DFT results

With an independent-particle absorption spectrum (r2SCAN, shifted to HSE06's gap), we obtain for clinopyroxene CaZnGe2O6 (C2/c) an optical birefringence at 589 nm of 0.050, a 589 nm refractive index of 1.83 and a calculated absorption onset relative to the band gap of 0.51 eV.
Calculations on PtBrCl2 (#12) with an independent-particle absorption spectrum (r2SCAN+rVV10, shifted to HSE06's gap) yield an optical birefringence at 589 nm of 0.450, a 589 nm refractive index of 3.23 and a calculated absorption onset relative to the band gap of 0.52 eV.
With an independent-particle absorption spectrum (r2SCAN, shifted to HSE06's gap), we obtain for Ti3O3N2 (#63) an optical birefringence at 589 nm of 0.409, a 589 nm refractive index of 2.81 and a calculated absorption onset relative to the band gap of 0.14 eV.
With an independent-particle absorption spectrum (r2SCAN, shifted to HSE06's gap), we obtain for AgMoO2(AsO4) (#62) an optical birefringence at 589 nm of 0.210, a 589 nm refractive index of 2.12 and a calculated absorption onset relative to the band gap of 0.21 eV.
Calculations on gallium monoxide (#194) with an independent-particle absorption spectrum (r2SCAN+rVV10, shifted to HSE06's gap) yield an optical birefringence at 589 nm of 0.134, a 589 nm refractive index of 2.32 and a calculated absorption onset relative to the band gap of 0.21 eV.
With an independent-particle absorption spectrum (r2SCAN+rVV10, shifted to HSE06's gap), we obtain for Hg3AsSe4Br (#186) an optical birefringence at 589 nm of 0.627, a 589 nm refractive index of 3.35 and a calculated absorption onset relative to the band gap of 0.28 eV.
With an independent-particle absorption spectrum (r2SCAN+rVV10, shifted to HSE06's gap), we obtain for Rb4Na2Zn2O5 (#12) an optical birefringence at 589 nm of 0.097, a 589 nm refractive index of 1.80 and a calculated absorption onset relative to the band gap of 0.04 eV.
With r2SCAN+D4, we obtain for SbSI (P3m1) (gap: own, wavelength: 589, thickness: 500) an optical birefringence at 589 nm of 0.753.
With an independent-particle absorption spectrum (r2SCAN+rVV10, shifted to HSE06's gap), we obtain for ThTiBr8 (#8) an optical birefringence at 589 nm of 0.063, a 589 nm refractive index of 2.10 and a calculated absorption onset relative to the band gap of 0.26 eV.
Calculations on SnWO4 (P21/c) with an independent-particle absorption spectrum (r2SCAN+rVV10, shifted to HSE06's gap) yield an optical birefringence at 589 nm of 0.089, a 589 nm refractive index of 2.29 and a calculated absorption onset relative to the band gap of 0.06 eV.
Calculations on CaNb2WSe6 (#189) (gap: own, wavelength: 589, thickness: 500) with r2SCAN yield an optical birefringence at 589 nm of 1.417.
With an independent-particle absorption spectrum (r2SCAN+rVV10, shifted to HSE06's gap), we obtain for Na2SnI4 (#63) an optical birefringence at 589 nm of 2.647, a 589 nm refractive index of 3.44 and a calculated absorption onset relative to the band gap of 0.06 eV.
With an independent-particle absorption spectrum (r2SCAN+rVV10, shifted to HSE06's gap), we obtain for Cs2Pd3S4 (#69) an optical birefringence at 589 nm of 0.090, a 589 nm refractive index of 2.79 and a calculated absorption onset relative to the band gap of 0.14 eV.
Calculations on ScSBr (Pmmn) with an independent-particle absorption spectrum (r2SCAN, shifted to HSE06's gap) yield an optical birefringence at 589 nm of 0.218, a 589 nm refractive index of 2.35 and a calculated absorption onset relative to the band gap of 0.18 eV.
With an independent-particle absorption spectrum (r2SCAN+rVV10, shifted to HSE06's gap), we obtain for Rb2HgCl4 (P4/mmm) an optical birefringence at 589 nm of 0.177, a 589 nm refractive index of 1.72 and a calculated absorption onset relative to the band gap of 1.32 eV.
With an independent-particle absorption spectrum (r2SCAN+rVV10, shifted to HSE06's gap), we obtain for calcium cyanamide (#166) an optical birefringence at 589 nm of 0.603, a 589 nm refractive index of 1.87 and a calculated absorption onset relative to the band gap of 0.84 eV.
With an independent-particle absorption spectrum (r2SCAN, shifted to HSE06's gap), we obtain for pyrochlore yttrium dititanate an optical birefringence at 589 nm of 0.000, a 589 nm refractive index of 2.25 and a calculated absorption onset relative to the band gap of 0.03 eV. In experiments on it, the refractive index is 2.34 (quoted bulk value).
Calculations on Hg2SnSe4 (I-4) with an independent-particle absorption spectrum (r2SCAN+rVV10, shifted to HSE06's gap) yield an optical birefringence at 589 nm of 0.002, a 589 nm refractive index of 3.33 and a calculated absorption onset relative to the band gap of 0.05 eV.
Calculations on Ca3MgTiN4 (#52) with an independent-particle absorption spectrum (r2SCAN, shifted to HSE06's gap) yield an optical birefringence at 589 nm of 0.095, a 589 nm refractive index of 2.40 and a calculated absorption onset relative to the band gap of 0.23 eV.
Calculations on RbBr2Cl (#26) with an independent-particle absorption spectrum (r2SCAN+rVV10, shifted to HSE06's gap) yield an optical birefringence at 589 nm of 1.023, a 589 nm refractive index of 2.27 and a calculated absorption onset relative to the band gap of 0.22 eV.
Calculations on RbCdSb (#194) with an independent-particle absorption spectrum (r2SCAN+rVV10, shifted to HSE06's gap) yield an optical birefringence at 589 nm of 0.874, a 589 nm refractive index of 3.24 and a calculated absorption onset relative to the band gap of 0.01 eV.
Calculations on Li2MgGeS4 (#82) (gap: own, wavelength: 589, thickness: 500) with r2SCAN yield an optical birefringence at 589 nm of 0.026 and an Abbe number (νd) of 15.6.
With an independent-particle absorption spectrum (r2SCAN, shifted to HSE06's gap), we obtain for Ca4AsCl5 (#164) an optical birefringence at 589 nm of 0.015, a 589 nm refractive index of 1.97 and a calculated absorption onset relative to the band gap of 0.00 eV.